Computed values

HSE06 run on SrRu2As2 (space group I4/mmm) finished: theoretical band gap Eg = 0.00 eV [observed: band gap 0 eV (a metal, no gap)]
r²SCAN shifted to the HSE06 gap run on triclinic Bi6Ti3WO18 (space group P1) finished: static index of refraction (electronic only) = 2.38, optical permittivity ε_opt = 5.68, refractive index at 589 nm = 2.47, Δn(λ → ∞) = 0.056, birefringence value (Δn) at λ = 589 nm = 0.067, Abbe number (νd) = 21